Calculated properties

Experiment gives LiCl (Fm-3m) a band gap of 9.4 eV. HSE06 predicts that wurtzite LiCl has a computed lowest direct band-gap energy E_dir of 7.258 eV.

PBEsol0 predicts that PbWS4 in I41/a has a computed lowest direct band-gap energy E_dir of 2.118 eV.

PBE0@PBE predicts that AlB3N4 in C2/m has a computed lowest direct band-gap energy E_dir of 4.793 eV.

When MgZnO2 (alloy, P63mc) is measured, the band gap is 4.5 eV (film). HSE06@PBE predicts that MgZnO2 in R-3m has a computed lowest direct band-gap energy E_dir of 4.539 eV.

HSE06@PBE gives Na2HgO2 in I4/mmm (at 5 GPa) a computed lowest direct band-gap energy E_dir of 2.987 eV.

HSE03 gives half-Heusler LuNiSb a computed lowest direct band-gap energy E_dir of 1.450 eV.

HSEsol gives LaSb5O12 in R-3m a computed lowest direct band-gap energy E_dir of 4.629 eV.

Experiment gives GaAs (cubic, F-43m) at ambient pressure a band gap of 1.42 eV (direct). PBE predicts that zincblende GaAs in F-43m (at 3 GPa) has a computed lowest direct band-gap energy E_dir of 0.482 eV.

rSCAN predicts that In2AlPSb2 in I-4m2 has a computed lowest direct band-gap energy E_dir of 0.630 eV.

GW (G₀W₀@PBE) gives ordered Si0.5Ge0.5 in I-4m2 (+1% uniaxial strain along [110]) a computed lowest direct band-gap energy E_dir of 0.969 eV.

HSE06@PBE gives an ultrathin sheet of ordered InSe0.5S0.5 in P63mc (1 layer) a computed lowest direct band-gap energy E_dir of 2.591 eV.

In the lab, Ti0.5Zr0.5O2 (alloy, Pbcn) shows a band gap of 3.65 eV (diffuse reflectance at room temperature). r²SCAN predicts that ordered Ti0.5Zr0.5O2 in Cmmm has a computed lowest direct band-gap energy E_dir of 2.649 eV.

LAK predicts that Ba2SrTi3O9 in Cmmm has a computed lowest direct band-gap energy E_dir of 2.516 eV.

In the lab, unstrained TiO2 (anatase, I41/amd) shows a smallest direct gap of 3.5 eV. PBEsol gives TiO2 in I41/amd (on the lattice of HfO2) a computed lowest direct band-gap energy E_dir of 2.014 eV.

HSE06@PBE predicts that GaBP2 in P3m1 (at 1.5 GPa) has a computed lowest direct band-gap energy E_dir of 1.883 eV.

LDA gives gamma-GeTe in Pnma (+4.5% shear strain between [001] and [010]) a computed lowest direct band-gap energy E_dir of 0.466 eV.

HSE06@PBE predicts that wurtzite BeS has a computed lowest direct band-gap energy E_dir of 6.269 eV.

In experiments on In0.5Al0.5P (zincblende random alloy, F-43m), the smallest direct gap is 2.6 eV (film, low-temperature optical absorption). GW (G₀W₀@LDA) predicts that ordered In0.5Al0.5P in P-4m2 (-3.6% uniaxial strain along [100]) has a computed lowest direct band-gap energy E_dir of 2.205 eV.

HSE06@PBE gives B2NP in P3m1 a computed lowest direct band-gap energy E_dir of 1.827 eV.

SCAN predicts that ScAl2B5As8 in Cm has a computed lowest direct band-gap energy E_dir of 0.432 eV.

PBEsol gives ordered Ge0.875Si0.125 in Amm2 (remark: doubtful: the gap is so narrow that the bands may be crossed or inverted) a computed lowest direct band-gap energy E_dir of 0.160 eV.

GW (G₀W₀@PBE) predicts that MgZnSSe in P3m1 has a computed lowest direct band-gap energy E_dir of 3.104 eV.

Experiment gives LaNbO4 (C2/c) an optical gap of 4.35 eV (from a fit that allows for excitons, at an unstated temperature, by diffuse reflectance, on a powder). PBEsol gives fergusonite LaNbO4 in C2/c (at 8 GPa) a computed lowest direct band-gap energy E_dir of 3.728 eV.

In experiments on AlP (F-43m), the smallest direct gap is 3.63 eV (zincblende, at zone centre, extrapolated to 0 K). GW (G₀W₀@PBEsol) gives B3 AlP a computed lowest direct band-gap energy E_dir of 4.107 eV.

HSE06@PBE gives niningerite (MgS) (at 15 GPa) a computed lowest direct band-gap energy E_dir of 6.304 eV.

In experiments on unstrained SrTe (Fm-3m), the smallest direct gap is 3.6 eV (optical spectroscopy). PBE0@PBE predicts that rock-salt SrTe in Fm-3m (+2.4% biaxial strain in the (110) plane, other dimensions held) has a computed lowest direct band-gap energy E_dir of 3.917 eV.

HSE06+D3(BJ) predicts that Au2S in Pn-3m has a computed lowest direct band-gap energy E_dir of 2.938 eV.

As measured, unstrained RbBr (rocksalt, Fm-3m) has a band gap of 7.4 eV. PBE0 gives CsCl-type RbBr in Pm-3m (on the lattice of CsBr) a computed lowest direct band-gap energy E_dir of 5.739 eV.

r²SCAN gives Zn5S3Se2 in Cm (+3% uniaxial strain along [001], other dimensions held) a computed lowest direct band-gap energy E_dir of 2.043 eV.

When unstrained PtS (P42/mmc) is measured, the optical gap is 1.4 eV (at an unstated temperature, by diffuse reflectance). LDA gives PtS in P42/mmc (-1.5% uniaxial strain along [001]) a computed lowest direct band-gap energy E_dir of 0.435 eV.

PBE+D3 gives CuAu-ordered Ga0.5Al0.5N (+1% biaxial strain in the (001) plane, other dimensions held) a computed lowest direct band-gap energy E_dir of 2.640 eV.

rev-vdW-DF2 predicts that Cu2TaNbS6 in Pmc21 has a computed lowest direct band-gap energy E_dir of 0.262 eV.